Simulation summary

SrMg2F6 (P-31m) | a hybrid's calculation of manganese's light (HSE06 ΔSCF on r2SCAN+U's structure, scaled to measurement) | energy of Mn²⁺'s emission 2.065 eV
KCa7GaSn6Te7O42 (P3, no. 143), ion: Mn2+ | a hybrid's calculation of manganese's light (HSE06 ΔSCF on r2SCAN+U's structure, scaled to measurement) | energy of Mn²⁺'s emission 2.53 eV